First-principles data

sylvanite AgAuTe4, hole carriers / r2SCAN+SOC (remark: The undoped crystal's own electrons and holes change the coefficient by 10 μV/K or more up to 10²⁰ per cm³ at 300 K, up to 10²⁰ at 600 K and up to 10²⁰ at 900 K, and the second set's often at heavier doping and lower temperature too. Those values, of which some even have their sign reversed, hang on the overlap, and on giving electrons and holes the same relaxation time. r2SCAN can close a real gap. HSE06 gives these bands a gap of 0.05 eV) / maximum power factor divided by relaxation time at 600 K with a Seebeck coefficient magnitude of at least 100 μV/K 30 ×10¹⁰ W/(m K² s)
K5 Np3 O12 in P-62m, No. 189 / HSE / calculated band gap in one spin channel 3.60 eV
Ir5 Sn7 (211) surface in I4mm, No. 107, Sn-terminated, with IrSn beneath and, on the other side, Sn-terminated, with IrSn2 beneath / r²SCAN / mean E_surf 1.16 J m⁻² / azimuthally averaged mean surface stress (tensile > 0) 1.5 N/m
Ag3 Cs4 F12 K1 in I4/mmm, No. 139 / r²SCAN / electron DOS mass mde 3.5 mₑ / CB effective density of states at 300 K 1.6e+20 per cm³ / separation between the lowest conduction band and the next one of the same spin 0.07 eV / mh* 2.2 mₑ / mh* (DOS) 5.2 mₑ / valence band effective density of states Nv at 300 K 3e+20 per cm³
Cd1 Hg2 Se1 Te2 in Cmc21, No. 36 / r2SCAN+SOC (remark: The undoped crystal's own electrons and holes change the coefficient by 10 μV/K or more up to 10¹⁹ per cm³ at 300 K, up to 10²⁰ at 600 K and up to 10²⁰ at 900 K, and the second set's often at heavier doping and lower temperature too. Those values, of which some even have their sign reversed, hang on the gap, and on giving electrons and holes the same relaxation time. r2SCAN can close a real gap. HSE06 gives these bands a gap of 0.25 eV) / Seebeck coefficient along a at zero doping and T = 300 K -73 uV/K / Seebeck coefficient along a at zero doping and T = 600 K -75 uV/K / Seebeck coefficient along a at zero doping and T = 900 K -76 uV/K / Seebeck tensor component Sbb at 300 K without doping -75 uV/K / Seebeck tensor component Sbb at 600 K without doping -75 uV/K / Seebeck tensor component Sbb at 900 K without doping -74 uV/K
Cd3 Cl3 P1 in Pm, No. 6 / r2SCAN+D4 / ΔHf -0.9 eV per atom
B5 Ir4 in P63/mmc, No. 194, face: (0 0 1) / a learned potential, on slabs that it relaxed and DFT didn't / area-weighted surface energy of the Wulff shape (MLIP-relaxed slabs, no DFT relaxation) 2.40 J m⁻² / fractional contribution of the dominant facet family to the Wulff surface area, using MLFF-relaxed rather than DFT-relaxed slabs 32 % / Wulff shape flatness (MLIP-relaxed slabs, no DFT relaxation) 1 / elongation of the Wulff construction from slabs optimized with a machine learning interatomic potential but not with DFT 1.27 / sphericity of the equilibrium crystal shape from slabs relaxed with a machine-learning potential rather than DFT 0.95 / relative area of the {001} form in the equilibrium morphology (slabs optimised with a machine-learning force field, not by DFT) 7 %
AgInSeS in Cc / r2SCAN+rVV10 / Vzz(Ag) 5.30 ×10²¹ V/m² / EFG asymmetry parameter η at the Ag site 0.44 / Vzz(In) -0.59 ×10²¹ V/m² / EFG asymmetry parameter η at the In site 0.53 / modulus of the indium nuclear quadrupole coupling e²Qq/h 11.0 MHz / highest ν_NQR(In) 1.80 MHz
monoclinic B2S3 in P21/c, No. 14 / revPBE+D3 / ΔHf -0.4 eV per atom; vs measured: formation enthalpy -252.3 kJ/mol (monoclinic, 298 K)
Ga1 Te3 Y1 in Ama2, No. 40 / r2SCAN+rVV10 / cell volume per atom 36 Å3/atom
Co3 Fe3 Pt4 in P3m1, No. 156 / EAM (force field) / compression modulus 200 GPa
I6 U1 V1 in C2/m, No. 12 / r2SCAN+U+rVV10 / average U Bader charge 1.95 e / average V Bader charge 1.22 e / average I Bader charge -0.53 e
Cd3 Hg1 S2 Se2 in R3m, No. 160, biaxially strained by +3% in the (10-10) plane / PET-MAD-S 1.6 (machine-learned potential) / lowest zone-center optical phonon frequency (negative if imaginary) 22.89 cm^-1
Al3GaN4 in Pm-3m / DFT-LDA / calculated energy gap 1.7 eV; vs measured: Al0.75Ga0.25N (alloy, wurtzite, P63mc): band gap 5.25 eV (film, 300 K, deep-UV photoluminescence)
vacancy-ordered double perovskite Cs2TeI6 / N12 / ΔHf -0.8 eV per atom
Co3Ru in P-6m2 / r²SCAN / average linear thermal expansivity at T = 300 K 13.9 10⁻⁶/K / fully quasi-harmonic thermal expansion coefficient at 300 K 15.4 10⁻⁶/K / electronic contribution to the thermal expansion coefficient 0.2 10⁻⁶/K / mean Gruneisen coefficient γ(300 K) 2.85 / (∂P/∂T)_V at 300 K 9.7 MPa/K / zero-point volume expansion 0.56 % of volume